Formula, Symmetry, System, Functional, Remark, Result, experiment
Ba2Pt6GaAl, #166, -, r2SCAN, -, mean Bader charge (Ba) 1.38 e; mean Bader charge (Pt) -0.91 e; mean Bader charge (Ga) 0.65 e; mean Bader charge (Al) 2.05 e, -
TlSbO4, #65, "(100) face, 10.3 Å thick", TM, doubtful: it includes the strain energy of another functional's geometry, surface energy 1.8 J/m², -
C3H10N10O2, P-1, -, r2SCAN+rVV10, -, volume 8 Å³ per atom, "volume 9.01 Å³/atom (173 K, diffraction)"
Mg5SeS4, #166, -, HSE06, -, calculated least direct gap 3.94 eV, -
chalcopyrite MgSiAs2, -, -, r2SCAN, -, elastic constant (C11) 106 GPa; elastic constant (C12) 45.6 GPa; elastic constant (C13) 54.3 GPa; elastic constant (C33) 76.6 GPa; elastic constant (C44) 47.5 GPa; elastic constant (C66) 37.0 GPa, -
SrLaCl5, #15, -, DD-r2SCANH with spin-orbit coupling, -, excess of the least direct gap over the band gap by DD-r2SCANH 0.02 eV, -
Ca2Sn2GeP, #99, -, PBEsol, without LO-TO splitting, highest zone-center phonon 323 cm⁻¹, -
Mo2SeS3, P-6m2, at 300 K, r2SCAN+rVV10, -, median free path (heat carriers) 150 nm; median speed (heat carriers) 3.6 km/s; median lifetime (heat carriers) 35 ps, -
Ti5Nb, Amm2, "(010) surface, 9.8 Å film", r2SCAN+SOC, -, calculated band gap 0.0 eV, -
Ba3Ca3Mo2N8, #19, -, r2SCAN, -, electron mass (along a) 0.77 m_e; electron mass (along b) 1.7 m_e; electron mass (along c) 6.3 m_e, -
CrOF, #59, -, r2SCAN+U+rVV10, -, quadrupole coupling size (O) 1.18 MHz; highest NQR line (O) 0.314 MHz; field gradient Vzz (F) -7.47 ×10²¹ V/m²; field gradient's asymmetry (F) 0.76, -
K2Ce2TiS6, #12, -, r2SCAN+rVV10, -, energy above hull 86 meV/atom; cohesive energy 4.98 eV/atom; density 3.30 g/cm³, -
Ti4Mn3Cu, #47, -, r2SCAN, -, nearest neighbours (Ti–Mn) 2.61 Å; nearest neighbours (Ti–Cu) 2.64 Å, -
Pt5Ni2, #139, uniaxial strain ∥ [110]: +1.5%, MEAM (force field), -, volume 14 Å³ per atom, -
Ba2MgAsP, #36, n-type carriers, HSE06+SOC, -, "highest power factor over relaxation time (with a coefficient of at least 100 microvolt per K, 300 K) 3.5 ×10¹⁰ W/(m K² s); highest power factor over relaxation time (with a coefficient of at least 100 microvolt per K, 600 K) 12 ×10¹⁰ W/(m K² s); highest power factor over relaxation time (with a coefficient of at least 100 microvolt per K, 900 K) 31 ×10¹⁰ W/(m K² s)", -
Ti8Au2C3N3, #164, -, r2SCAN, -, states at Fermi level with spin-orbit coupling 0.22 per eV per atom, -
CrI3, R-3, -, HSE06, -, sizes of the largest moments within atomic spheres (Cr) 3.19 μB, "ordered moment 3 μB (for Cr, 4 K, neutron powder diffraction)"
CaBiO3, #148, -, r2SCAN, -, interband ε2 (3 eV) 1.5; interband ε2 (5 eV) 2.9, -
Sr4Fe3MoO12, #229, -, r2SCAN+U, -, mean Bader charge (Sr) 1.64 e; mean Bader charge (Fe) 1.94 e; mean Bader charge (Mo) 2.90 e; mean Bader charge (O) -1.28 e, -
Pd3Ge, #221, -, r2SCAN, -, lowest optical phonon at the zone centre (negative if imaginary) 49.83 cm⁻¹, -
MnGeF4, #31, -, r2SCAN+U shifted to the HSE06 gap, -, refractive index at 589 nm (along a) 1.64; refractive index at 589 nm (along b) 1.60; refractive index at 589 nm (along c) 1.64, -
Ti4MoCo5, P4/mmm, -, r2SCAN, -, magnetisation 0.54 T; spin polarisation at Fermi level 55 %, -
NdCoGe, #129, -, r2SCAN, -, resistivity times mean free path along worst axis 86.9 ×10⁻¹⁶ Ω m², -
PbSb2O6-type CaSb2O6, P-31m, electrons, HSE06+SOC, -, Seebeck coefficient at 600 K (doping 1e+18 per cm³) -470 μV/K; Seebeck coefficient at 600 K (doping 1e+19 per cm³) -275 μV/K; Seebeck coefficient at 600 K (doping 1e+20 per cm³) -108 μV/K, -